Computed values

CuAl2-type FeGe2, uniaxially strained by -2.4% along [001], zero transverse strain; r2SCAN+rVV10; calculated electronic band gap 0.00 eV [measured: unstrained FeGe2 (I4/mcm): band gap = 0 eV (metallic, no gap)]
Ta5Tc4Os [P4/mmm, no. 123]; r2SCAN meta-GGA; real permittivity ε′ at 633 nm 29; imaginary part of the dielectric function at 633 nm 33
Nb3ICl7 [P3m1]; r2SCAN+rVV10; minimum Nb–Cl interatomic distance 2.44 Å; minimum Nb–I interatomic distance 2.74 Å
LuAu2In [Fm-3m, no. 225]; r2SCAN meta-GGA; crystallographic density Dx 14.05 g/cm³; energy above the lowest-energy combination of other phases 10 meV/atom; crystal binding energy relative to isolated atoms 4.12 eV atom⁻¹; electronic density of states at the Fermi level N(EF) 0.39 per eV per atom
CsBaPuO4 [I4mm, no. 107]; HSE06 hybrid DFT; calculated electronic band gap 2.80 eV
Sc2BiSe [R3m]; HSE06 hybrid DFT (remark: doubtful: it includes the strain energy of another functional's geometry); formation energy from the elements -1.23 eV atom⁻¹
SiS2 [P21/c, no. 14], S_Si center; r2SCAN+rVV10 with HSE06 band edges; luminescence band width at 300 K for capture of a hole by the defect with charge -1 0.50 eV
ZrI3 [P63/mcm, no. 193]; r2SCAN+rVV10; modulus of the iodine nuclear quadrupole coupling e²Qq/h 277 MHz; highest nuclear quadrupole resonance frequency of iodine 74.4 MHz
Mg4Al3 [C2/m, no. 12]; r2SCAN meta-GGA; width of the hyperbolic region 0.00 eV; average interband ε₂ between 800 and 2500 nm 60
Hf4AuC2N [R-3m, no. 166]; r2SCAN meta-GGA; plasma frequency 4.15 eV; rms band velocity at the Fermi level 4.94 ×10⁵ m/s; ρλ 15.1 ×10⁻¹⁶ Ω m²; lowest free-carrier plasma energy 2.78 eV; maximum plasma energy ħω_p 4.68 eV; resistivity–mean free path product along the best axis 11.8 ×10⁻¹⁶ Ω m²
WRh5Pt6 [Immm, no. 71]; r2SCAN meta-GGA; plasma frequency 4.32 eV; rms band velocity at the Fermi level 2.99 ×10⁵ m/s; ρλ 8.79 ×10⁻¹⁶ Ω m²; lowest free-carrier plasma energy 3.95 eV; maximum plasma energy ħω_p 4.81 eV; resistivity–mean free path product along the best axis 7.19 ×10⁻¹⁶ Ω m²
wolframite-type ScTaO4 [P2/c, no. 13], 300 K; r2SCAN meta-GGA; cubic anharmonic force as a percentage of the harmonic force at classical thermal displacements 14; percent 4-phonon contribution to τ⁻¹ of heat-carrying phonons 3; coherences' conductivity κC as a percentage of total lattice thermal conductivity 4
LaSb2O4Br [P4/mmm, no. 123]; r2SCAN+D3(BJ); frequency of the lowest Γ-point optical mode (negative values denote imaginary frequencies) 41.18 cm⁻¹; mean clamped-ion dielectric constant 6.242; static refractive index n(0) averaged over directions 2.498
Ca7SnN6 [Ibam, no. 72]; r2SCAN meta-GGA; occupation n_5s per Sn atom 1.0; DOS-weighted average of E − E_VBM over occupied Sn 5s states -8.19 eV; occupation n_5p per Sn atom 1.3; DOS-weighted average of E − E_VBM over occupied Sn 5p states -2.86 eV; occupation n_2p per N atom 4.7; DOS-weighted average of E − E_VBM over occupied N 2p states -1.09 eV
Cs2GeF2Cl4 [I4/mmm], (100) surface, 10.5 Å film; DFT (PBEsol); γ_surf 0.11 J m⁻²
RhPt2B [Pmmn]; r2SCAN meta-GGA; calculated electronic band gap 0.00 eV
Y2SiTe [R-3m, no. 166]; r2SCAN+rVV10; imaginary part of the dielectric constant due to interband transitions at 0.5 eV 11; imaginary part of the dielectric constant due to interband transitions at 0.75 eV 11; imaginary part of the dielectric constant due to interband transitions at 1 eV 13; imaginary part of the dielectric constant due to interband transitions at 1.25 eV 15; imaginary part of the dielectric constant due to interband transitions at 1.5 eV 14; imaginary part of the dielectric constant due to interband transitions at 2 eV 11
AgPSe2 [P212121, no. 19]; HSE06 hybrid DFT; calculated minimum direct band gap 2.25 eV; calculated Eg^SOC 1.87 eV
Fr3ThF7 [Cm, no. 8]; HSE06 hybrid DFT; calculated electronic band gap 7.29 eV
Ti2MnIr2CoAl2 [P-4m2, no. 115], Va_Ti[0] center, 32-atom host supercell; r2SCAN meta-GGA (remark: doubtful); mean radial displacement of the defect's first coordination shell (positive outward) -0.196 Å; largest displacement magnitude among host-lattice atoms 0.802 Å
PbMnF4 [C2/c, no. 15]; r2SCAN+U; volume per atom 14.6 A^3/atom
GaAl2P3 [C2221, no. 20]; GW (G0W0 from PBE); calculated electronic band gap 2.12 eV
NaAlSiO4 [P213, no. 198]; r2SCAN meta-GGA; zz component of the Na electric-field-gradient tensor in its principal axis system 2.45 ×10²¹ V/m²; electric field gradient asymmetry η at the sodium nucleus 0.00; modulus of the sodium nuclear quadrupole coupling e²Qq/h 6.16 MHz; highest nuclear quadrupole resonance frequency of sodium 3.08 MHz; zz component of the Al electric-field-gradient tensor in its principal axis system -0.48 ×10²¹ V/m²; electric field gradient asymmetry η at the aluminum nucleus 0.00
Ba2Zn5In [Cmcm, no. 63]; r2SCAN meta-GGA; imaginary part of the dielectric constant due to interband transitions at 3 eV 11; imaginary part of the dielectric constant due to interband transitions at 5 eV 3.9
A15 Nb3Au; r2SCAN+rVV10; formation energy from the elements -0.13 eV atom⁻¹
Ag(NH3)Br [P21/m]; r2SCAN and r2SCAN+rVV10; wavenumber of the highest-lying longitudinal polar phonon 3503 cm⁻¹
Hf3Zn2Al3 [Cmcm, no. 63]; r2SCAN meta-GGA; Hf 5d partial density of states at the Fermi level per eV per Hf atom 0.71; Zn 3d partial density of states at the Fermi level per eV per Zn atom 0.018; Al 3p partial density of states at the Fermi level per eV per Al atom 0.15
Li3IrO4 [Cmmm, no. 65]; DFT-LDA (remark: not the ground state; doubtful); volume per atom 8.6 A^3/atom
SrGeO3 [P-1]; r2SCAN meta-GGA; volume per atom 15.1 A^3/atom [measured: SrGeO3 (C2/c): volume = 15.91 Å³/atom (293 K, diffraction)]
P-31m InSiTe3(0001) covered by Fd-3m LaMg2(111); r2SCAN+rVV10 (remark: this method failed a lab check: work of separation); interfacial work of separation 1.81 J m⁻²
NbCr2P2 [P-3]; r2SCAN meta-GGA; shear modulus 47 GPa; elastic modulus 110 GPa
HoErCBr2 [P3m1, no. 156]; r2SCAN+rVV10 (remark: 4f levels left out); E_above_hull 0.0 meV/atom; crystallographic density Dx 7.29 g/cm³